DFT results

When the crystalline Mo$_{3}$Nb/amorphous Al$_{2}$O$_{3}$ interface, with 2 interfacial O atoms per nm² is calculated with r2SCAN with HSE06 band edges (remark: a learned potential made the glass; doubtful), the hole barrier is 4.164 eV. When CaCuTeF in P4/nmm (-0.75% (001) biaxial strain) is calculated with r2SCAN, the lowest optical phonon at the zone centre (negative if imaginary) is 40.70 cm⁻¹. When ordered GaSb$_{0.75}$As$_{0.25}$ in P$\bar{4}$3m is calculated with r2SCAN+rVV10, the field gradient Vzz (Ga) is 0.84 ×10²¹ V/m², the field gradient's asymmetry (Ga) is 0.00, the quadrupole coupling size (Ga) is 3.49 MHz, the highest NQR line (Ga) is 1.74 MHz, the field gradient Vzz (Sb) is -2.65 ×10²¹ V/m² and the field gradient's asymmetry (Sb) is 0.00. When Mn$_{3}$Fe$_{8}$Si$_{5}$ in Pm$\bar{3}$m is calculated with PBEsol, the density of states within about 0.4 eV of the Fermi level is 0.673 states/eV per atom, the spin polarisation near the Fermi level is 80.32 % and the largest spin moment on one atom is 2.469 μB. We ran r2SCAN on Ta$_{2}$Nb$_{5}$Mo$_{4}$ in C2/m and found that its states at the Fermi level is 0.79 per eV per atom. We ran G0W0@r2SCAN on CoTe in P63/mmc and found that its lifetime of electrons at 2 eV by G0W0 is 3.3 fs, its inelastic mean free path of electrons at 2 eV by G0W0 is 1.2 nm, its inelastic mean free path of electrons at 5 eV by G0W0 is 2.0 nm, its lifetime of holes at 2 eV by G0W0 is 3.2 fs and its inelastic mean free path of holes at 2 eV by G0W0 is 0.47 nm. We ran LDA on inverse Heusler Mn$_{2}$FeGa in F$\bar{4}$3m (remark: doubtful) and found that its density of states within about 0.2 eV of the Fermi level is 1.041 states/eV per atom, its mean Fermi velocity is 1.260 10⁵ m/s, its spin polarisation near the Fermi level is 86.33 % and its largest spin moment on one atom is 2.576 μB. We ran r2SCAN on the Zr$_{5}$CuBi$_{3}$(10$\bar{1}$0) surface in P6$_{3}$/mcm (Bi termination above Zr) and found that its tensile surface stress averaged over directions is 2.5 N/m. We ran PBEsol on ZrNb4 in R-3m and found that its lowest optical phonon at the zone centre (negative if imaginary) is 115.7 cm⁻¹. When Ra2PuAmO6 in Fm-3m is calculated with r2SCAN, the energy above hull is 26 meV/atom, the cohesive energy is 5.68 eV/atom, the density is 9.84 g/cm³ and the formation energy with spin-orbit coupling is -3.183 eV/atom. We ran HSE06 with spin–orbit coupling on positive charge carriers (holes) in pyrochlore La$_{2}$Sn$_{2}$O$_{7}$ and found that its Seebeck coefficient at 900 K (doping 1e+18 per cm³) is 799 μV/K, its Seebeck coefficient at 900 K (doping 1e+19 per cm³) is 601 μV/K, its Seebeck coefficient at 900 K (doping 1e+20 per cm³) is 402 μV/K and its Seebeck coefficient at 900 K (doping 1e+21 per cm³) is 206 μV/K. We ran r2SCAN on BaZrWN4 in Pnma and found that its density is 6.36 g/cm³, its energy above competing phases is -37 meV/atom and its cohesive energy is 6.21 eV/atom. We ran r2SCAN on Al8Cu4Ho in I4/mmm and found that its states at the Fermi level per eV per atom of its element (Ho 5d) is 0.56, its states at the Fermi level per eV per atom of its element (Cu 3d) is 0.069 and its states at the Fermi level per eV per atom of its element (Al 3p) is 0.18. Experiment gives Ba5In4Te4S7 (Imm2) a band gap of 2.13 eV (optical absorption edge). When Ba$_{5}$In$_{4}$Te$_{4}$S$_{7}$ in Imm2 is calculated with revTPSS, the theoretical band gap is 1.4 eV. We ran r2SCAN on TcMn$_{2}$C in Pnma and found that its volume is 11 Å³ per atom. When the Sc$_{3}$IrZn$_{2}$(041) surface in Cmmm is calculated with r2SCAN, the work function is 3.3 eV. We ran HSE12 on Ti$_{3}$IrPdIn$_{3}$ in P$\bar{6}$ and found that its density of states within about 0.4 eV of the Fermi level is 0.418 states/eV per atom. We ran r2SCAN on the Hf$_{2}$CuGe$_{2}$(001) surface in C2/m and found that its work function is 4.8 eV. When Y$_{2}$Mg$_{2}$Ni$_{15}$ in R$\bar{3}$m is calculated with r2SCAN, the states at the Fermi level is 0.83 per eV per atom. We ran PBEsol on Ti$_{2}$Ir in I4/mmm and found that its elastic constant C13 is 145.8 GPa, its elastic constant C33 is 275.4 GPa, its elastic constant C44 is 129.2 GPa, its Drude plasma energy (mean over directions) is 4.103 eV, its Drude plasma energy (in the basal plane) is 4.437 eV and its Drude plasma energy (along c) is 3.336 eV. We ran LDA on Pd$_{16}$B$_{3}$ in C2/c and found that its formation energy is -0.2 eV per atom. When CaMnFeSi$_{2}$ in I$\bar{4}$m2 is calculated with r2SCAN, the log moment slope with log volume is 1.17 and the hydrostatic bulk modulus is 84.4 GPa. We ran r2SCAN on Ba$_{8}$Sn$_{3}$Sb$_{4}$O$_{24}$ in Cmmm and found that its bulk modulus is 130 GPa. When CdIn$_{2}$SnP$_{4}$ in I$\bar{4}$2m is calculated with r2SCAN+rVV10, the binding energy of a hydrogen-like donor is 6.4 meV, the orbital radius of a hydrogen-like donor is 87.4 Å and the static permittivity that screens a point charge is 12.9. We ran r2SCAN+rVV10 with HSE06 band edges on SrTe (100) [Fm$\bar{3}$m] with an In$_{2}$S$_{3}$ (001) [I4$_{1}$/amd] overlayer and found that its valence offset (film less substrate) is -1.46 eV and its conduction offset (film less substrate) is -1.72 eV. When electrons as charge carriers in C14 HfAl$_{2}$ in P6$_{3}$/mmc is calculated with HSE06 with spin–orbit coupling, the highest power factor over relaxation time (300 K) is 6.2 ×10¹⁰ W/(m K² s), the highest power factor over relaxation time (600 K) is 13 ×10¹⁰ W/(m K² s) and the highest power factor over relaxation time (900 K) is 14 ×10¹⁰ W/(m K² s). We ran r2SCAN on Co21Sn2B6 in Fm-3m and found that its net spin moment (with spin-orbit coupling) is 25.61 μB per formula unit. We ran HSE06 on FeZn$_{2}$InN in P4/mmm (remark: not the ground state) and found that its magnetic moment is 0.7 μB per atom. When SbSBr in Pnma is calculated with r2SCAN+rVV10 and r2SCAN, the electron Frohlich coupling is 2.25, the electron polaron binding is 40 meV, the electron polaron mass is 0.72 m_e, the hole Frohlich coupling is 2.84, the hole polaron binding is 52 meV and the hole polaron mass is 1.4 m_e. We ran r2SCAN+rVV10 on Ga (010) on Ta$_{2}$O$_{5}$ (100) (B-type pentoxide structure) (remark: this method failed a lab check: a work of adhesion's change between two substrates) and found that its work of separation is 0.690 J/m², its work of adhesion (at most twice the metal's surface energy) is 0.691 J/m² and its contact angle is 119 degrees. When I-42m Zr3GeO8(001) on Pnna GeAsSe(001) is calculated with r2SCAN+rVV10, the work of separation is 0.48 J/m², the shortest distance across is 3.04 Å and the interface dipole is 0.76 eV. We ran r2SCAN on In$_{2}$UO$_{6}$ in P321 and found that its bulk modulus is 152 GPa.